The first electron affinity of rhenium is 0.060 eV.

The first electron affinity of nickel is 1.16 eV.

What is the first electron affinity of krypton? It is zero or negative, since the atom doesn't bind an extra electron.

The first electron affinity of carbon is 1.26 eV.

Arsenic has a first electron affinity of 0.80 eV.